formula & symmetry & case & method & remark & result & observed \\
\hline
CaB2C6 & F222 & - & r²SCAN & - & ΔH$_f$ -0.22 eV per atom & - \\
BaFeCu$_2$As$_2$ & Cmcm, no. 63 & - & GGA-PBE & - & ΔH$_f$ -0.45 eV per atom & - \\
berndtite (SnS$_2$) & P$\bar{3}$m1, no. 164 & -2% biaxial strain in the (0001) plane & r2SCAN+D3(BJ) & - & electron effective mass 0.42 m₀ & - \\
Ga$_2$InP$_3$ & I$\bar{4}$m2, no. 119 & - & GGA-PBEsol & - & lowest zone-center optical phonon frequency (negative if imaginary) 71.68 cm-1; average lattice thermal conductivity at room temperature 45.27 W m-1 K-1; 300 K lattice thermal conductivity (LTC) transverse to the c axis 51.64 W m-1 K-1; orientation-averaged phonon thermal conductivity at room temperature for isotopically pure material 47.28 W m-1 K-1 & - \\
Ti$_2$RuCu & P4/mmm, no. 123 & - & r²SCAN & - & ΔH$_f$ -0.44 eV per atom & - \\
AlSb & - & (110)-cut slab, about 9 Å thick & GGA-PBEsol & - & electron affinity 4.25 eV & - \\
shandite-type Rh$_3$Pb$_2$Se$_2$ & - & - & PBEsol with the coupling to phonons & - & electronic specific heat coefficient γ 10.93 mJ/(mol K²) & - \\
Th(PO$_4$)Cl & Pbcm, no. 57 & - & r2SCAN+rVV10 & - & mass density 4.91 g/cm3; energy relative to competing phases 24 meV/atom; cohesion energy 6.30 eV per atom & - \\
ScGaN2 & P3m1 & - & GGA-PBE & - & atomic volume 13.3 Å3/atom & - \\
Ba$_3$ZrHf$_2$O$_9$ & P4/mmm, no. 123 & Nb-on-Hf substitution, 1 in 4 & PBEsol+U & doubtful & M$_{tot}$ per cell 0.415 Bohr magnetons; maximum atom-resolved spin moment 0.220 Bohr magnetons & - \\
CsHgAs & P6$_3$/mmc, no. 194 & - & HSEsol & - & net magnetic moment μ 0.00 μ_B/atom & - \\
Ti$_2$AlCu & P4mm, no. 99 & - & GGA-PBE & doubtful: the average over energy may be far from the value at the Fermi level itself, and can even change the other way & D(E) averaged from about 0.2 eV below to about 0.2 eV above E$_F$ 0.816 states/eV per atom & - \\
rutile SnO$_2$ & P4$_2$/mnm, no. 136 & +4.5% biaxial strain in the (001) plane, other dimensions held & rigid-ion Morse (force field) & - & energy relative to the unstrained structure 64.36 meV/atom; average in-plane stress (σ$_{xx}$ + σ$_{yy}$)/2 (tensile > 0) 16.88 GPa & - \\
LaGd$_2$Al$_4$ & Immm, no. 71 & - & the Hubbard-I limit (on PBEsol, with multiplets scaled to measurement) & - & f-ion valence in the Hubbard-I approximation 3; energy to transfer an electron from the valence band to the f shell (Hubbard-I) 4.4 eV & - \\
Ta2B & P-3m1 & - & GGA-PBEsol & without LO-TO splitting & highest Γ-point phonon frequency 653 cm-1 & - \\
orthorhombic PdS$_2$ & - & - & r2SCAN+rVV10 & - & calculated difference between the minimum direct gap and the fundamental band gap of the freestanding monolayer 0.44 eV; isolated-layer ionization energy IE (work function if metallic) 5.75 eV; vacuum level difference across the freestanding monolayer 0.00 eV; calculated E$_g$(monolayer) − E$_g$(bulk) 1.35 eV; net magnetic moment per unit area of a freestanding monolayer 0 μB per nm² & - \\
CdHfBr$_6$ & P$\bar{3}$1c, no. 163 & - & HSE & - & calculated band gap E$_g$ 4.01 eV & - \\
Cu3Au-type HfPt$_3$ & - & - & GGA-PBE & - & net magnetic moment μ 0.00 μ_B/atom & - \\
CsBeVO4 & F-43m & - & r2SCAN+rVV10 & - & net magnetic moment μ 0.00 μ_B/atom & - \\
IrZnGa$_2$ & P4$_2$/mnm, no. 136 & no spin & GGA-PBE & - & calculated band gap E$_g$ 0.00 eV & - \\
NaCl-type CuBr & - & - & HSE & - & calculated minimum direct energy gap 3.73 eV & CuBr (F-43m): band gap = 2.94 eV (298 K) \\
AgMgPdSn & F$\bar{4}$3m, no. 216 & on the lattice of LiMgPdSn & PET-OMAD-S (machine-learned potential) & without LO-TO splitting & highest Γ-point phonon frequency 245 cm-1 & - \\
Ni$_4$AlSi & P2$_1$/m, no. 11 & - & r²SCAN & - & calculated band gap E$_g$ 0.00 eV & - \\
Ag$_3$SBr & R$\bar{3}$c, no. 167 & - & HSE & - & calculated minimum direct energy gap 1.70 eV & - \\